Simulation summary

With DFT (r2SCAN), we obtain for Fe<sub>6</sub>Ge<sub>5</sub> (C2/m) (at 600 kelvin) (remark: metallic, and in good metals electrons carry most of the heat; the lattice part leaves out scattering by electrons, so may be too high) a lattice thermal conductivity of 1.6 W/(m K), an isotopically pure lattice thermal conductivity of 1.6 W/(m K), a lattice thermal conductivity in 100 nm grains of 1.5 W/(m K), a lattice thermal diffusivity of 0.53 mm²/s, an isochoric heat capacity of 3.09 MJ/(m³ K) and a heat capacity weighted anharmonic linewidth percent of frequency of 4.8. Calculations on Sc<sub>2</sub>AlMoO<sub>6</sub> (R3) (at 600 kelvin) with r²SCAN+U yield a lattice thermal conductivity of 5.9 W/(m K), an isotopically pure lattice thermal conductivity of 5.9 W/(m K), a lattice thermal conductivity in 100 nm grains of 4.4 W/(m K), a lattice thermal diffusivity of 1.7 mm²/s, an isochoric heat capacity of 3.51 MJ/(m³ K) and a heat capacity weighted anharmonic linewidth percent of frequency of 2.9. Calculations on MnRhTiS<sub>4</sub> (Cm) (at 300 kelvin) with DFT (r2SCAN) (remark: metallic, and in good metals electrons carry most of the heat; the lattice part leaves out scattering by electrons, so may be too high) yield a lattice thermal conductivity of 2.2 W/(m K), an isotopically pure lattice thermal conductivity of 2.2 W/(m K), a lattice thermal conductivity in 100 nm grains of 1.8 W/(m K), a lattice thermal diffusivity of 1.0 mm²/s, an isochoric heat capacity of 2.18 MJ/(m³ K) and a heat capacity weighted anharmonic linewidth percent of frequency of 3.7. Calculations on Sr<sub>2</sub>ZnZrS<sub>5</sub> (Cmc2<sub>1</sub>) (at 300 kelvin) with DFT (r2SCAN) yield a lattice thermal conductivity (a) of 2.3 W/(m K), a lattice thermal conductivity (b) of 0.86 W/(m K) and a lattice thermal conductivity (c) of 0.92 W/(m K). With r²SCAN+rVV10, we obtain for BaCa<sub>2</sub>Te<sub>3</sub> (P-3m1) (at 300 kelvin) a lattice thermal conductivity (a) of 4.1 W/(m K), a lattice thermal conductivity (b) of 4.1 W/(m K) and a lattice thermal conductivity (c) of 4.5 W/(m K). Calculations on LiCaMgSiN<sub>3</sub> (C2/m) (at 600 kelvin) with DFT (r2SCAN) yield a lattice thermal conductivity of 3.2 W/(m K), an isotopically pure lattice thermal conductivity of 3.2 W/(m K), a lattice thermal conductivity in 100 nm grains of 2.9 W/(m K), a lattice thermal diffusivity of 0.99 mm²/s, an isochoric heat capacity of 3.22 MJ/(m³ K) and a heat capacity weighted anharmonic linewidth percent of frequency of 5.1. With DFT (r2SCAN), we obtain for kyanite (Al<sub>2</sub>SiO<sub>5</sub>) (at 300 kelvin) a lattice thermal conductivity of 23 W/(m K), an isotopically pure lattice thermal conductivity of 23 W/(m K), a lattice thermal conductivity in 100 nm grains of 12 W/(m K), a lattice thermal diffusivity of 8.5 mm²/s, an isochoric heat capacity of 2.76 MJ/(m³ K) and a heat capacity weighted anharmonic linewidth percent of frequency of 0.77. In experiments on Al2SiO5 (P-1), the thermal conductivity is 14.2 W/(m K) (kyanite, polycrystal, 298 K). Calculations on corundum-type In2O3 (R-3c) (at 600 K) with DFT (r2SCAN) yield a lattice thermal conductivity of 7.2 W/(m K), an isotopically pure lattice thermal conductivity of 7.2 W/(m K), a lattice thermal conductivity in 100 nm grains of 4.6 W/(m K), a lattice thermal diffusivity of 2.3 mm²/s, an isochoric heat capacity of 3.05 MJ/(m³ K) and a heat capacity weighted anharmonic linewidth percent of frequency of 4.1. Calculations on OsGa<sub>3</sub> (P4<sub>2</sub>/mnm) (at 600 kelvin) with DFT (r2SCAN) yield a lattice thermal conductivity (a) of 3.4 W/(m K), a lattice thermal conductivity (b) of 3.4 W/(m K) and a lattice thermal conductivity (c) of 2.8 W/(m K). With r²SCAN+rVV10, we obtain for beta-gallium(II) sulfide (P6<sub>3</sub>/mmc) (at 300 kelvin) a lattice thermal conductivity (a) of 39 W/(m K), a lattice thermal conductivity (b) of 39 W/(m K) and a lattice thermal conductivity (c) of 2.2 W/(m K). As measured, it has a thermal conductivity of 10 W/(m K) (single crystal, in the basal plane, 295 K, steady-state heat flow). Calculations on BeSnSb<sub>2</sub> (I-42d) (at 600 kelvin) with r²SCAN+rVV10 yield a lattice thermal conductivity of 8.9 W/(m K), an isotopically pure lattice thermal conductivity of 9.0 W/(m K), a lattice thermal conductivity in 100 nm grains of 3.5 W/(m K), a lattice thermal diffusivity of 6.1 mm²/s, an isochoric heat capacity of 1.45 MJ/(m³ K) and a heat capacity weighted anharmonic linewidth percent of frequency of 1.3. With DFT (r2SCAN), we obtain for MgZrPd<sub>2</sub>Sb<sub>2</sub> (I-42d) (at 600 kelvin) a lattice thermal conductivity of 3.9 W/(m K), an isotopically pure lattice thermal conductivity of 3.9 W/(m K), a lattice thermal conductivity in 100 nm grains of 2.6 W/(m K), a lattice thermal diffusivity of 2.0 mm²/s, an isochoric heat capacity of 1.93 MJ/(m³ K) and a heat capacity weighted anharmonic linewidth percent of frequency of 1.7. With r²SCAN+rVV10, we obtain for orthorhombic Ga2Se3 (Imm2) (at 600 K) a lattice thermal conductivity of 3.2 W/(m K), an isotopically pure lattice thermal conductivity of 3.2 W/(m K), a lattice thermal conductivity in 100 nm grains of 2.4 W/(m K), a lattice thermal diffusivity of 1.9 mm²/s, an isochoric heat capacity of 1.65 MJ/(m³ K) and a heat capacity weighted anharmonic linewidth percent of frequency of 2.4. Calculations on CrMoSiO<sub>6</sub> (P4<sub>2</sub>nm) (at 600 kelvin) with r²SCAN+U yield a lattice thermal conductivity of 13 W/(m K), an isotopically pure lattice thermal conductivity of 13 W/(m K), a lattice thermal conductivity in 100 nm grains of 8.3 W/(m K), a lattice thermal diffusivity of 3.3 mm²/s, an isochoric heat capacity of 3.86 MJ/(m³ K) and a heat capacity weighted anharmonic linewidth percent of frequency of 1.8. Calculations on InSiO<sub>3</sub> (P-31m) (at 600 kelvin) with DFT (r2SCAN) yield a lattice thermal conductivity (a) of 12 W/(m K), a lattice thermal conductivity (b) of 12 W/(m K) and a lattice thermal conductivity (c) of 8.4 W/(m K). With DFT (r2SCAN), we obtain for Sr2GeO4 (Fddd) (at 300 K) a lattice thermal conductivity of 5.1 W/(m K), an isotopically pure lattice thermal conductivity of 5.1 W/(m K), a lattice thermal conductivity in 100 nm grains of 3.5 W/(m K), a lattice thermal diffusivity of 2.4 mm²/s, an isochoric heat capacity of 2.07 MJ/(m³ K) and a heat capacity weighted anharmonic linewidth percent of frequency of 2.9. With DFT (r2SCAN), we obtain for ZnSiAsP (Cc) (at 600 K) a lattice thermal conductivity (a) of 10 W/(m K), a lattice thermal conductivity (b) of 9.5 W/(m K) and a lattice thermal conductivity (c) of 11 W/(m K). With DFT (r2SCAN), we obtain for BiB3O6 (Pca21) (at 600 K) a lattice thermal conductivity (a) of 2.7 W/(m K), a lattice thermal conductivity (b) of 2.9 W/(m K) and a lattice thermal conductivity (c) of 4.2 W/(m K). With r²SCAN+U, we obtain for VSiO<sub>3</sub> (C2/c) (at 600 kelvin) a lattice thermal conductivity of 9.3 W/(m K), an isotopically pure lattice thermal conductivity of 9.3 W/(m K), a lattice thermal conductivity in 100 nm grains of 6.5 W/(m K), a lattice thermal diffusivity of 2.7 mm²/s, an isochoric heat capacity of 3.44 MJ/(m³ K) and a heat capacity weighted anharmonic linewidth percent of frequency of 1.7. With r²SCAN+rVV10, we obtain for CuScTe<sub>2</sub> (C2/m) (at 300 kelvin) a lattice thermal conductivity (a) of 2.1 W/(m K), a lattice thermal conductivity (b) of 3.0 W/(m K) and a lattice thermal conductivity (c) of 2.1 W/(m K). With DFT (r2SCAN), we obtain for TmCuB<sub>5</sub>O<sub>10</sub> (Ibam) (at 300 kelvin) a lattice thermal conductivity (a) of 2.9 W/(m K), a lattice thermal conductivity (b) of 4.9 W/(m K) and a lattice thermal conductivity (c) of 8.4 W/(m K). Calculations on NaEr(SO4)2 (P21/m) (at 300 K) with DFT (r2SCAN) yield a lattice thermal conductivity of 1.8 W/(m K), an isotopically pure lattice thermal conductivity of 1.8 W/(m K), a lattice thermal conductivity in 100 nm grains of 1.5 W/(m K), a lattice thermal diffusivity of 0.80 mm²/s, an isochoric heat capacity of 2.19 MJ/(m³ K) and a heat capacity weighted anharmonic linewidth percent of frequency of 4.1. Calculations on rhombohedral lanthanum oxyfluoride (at 600 kelvin) with DFT (r2SCAN) yield a lattice thermal conductivity of 3.5 W/(m K), an isotopically pure lattice thermal conductivity of 3.5 W/(m K), a lattice thermal conductivity in 100 nm grains of 2.8 W/(m K), a lattice thermal diffusivity of 1.4 mm²/s, an isochoric heat capacity of 2.50 MJ/(m³ K) and a heat capacity weighted anharmonic linewidth percent of frequency of 5.1. Calculations on lithium orthotantalate (Li<sub>3</sub>TaO<sub>4</sub>) (C2/m) (at 300 kelvin) with DFT (r2SCAN) yield a lattice thermal conductivity (a) of 2.9 W/(m K), a lattice thermal conductivity (b) of 11 W/(m K) and a lattice thermal conductivity (c) of 4.0 W/(m K).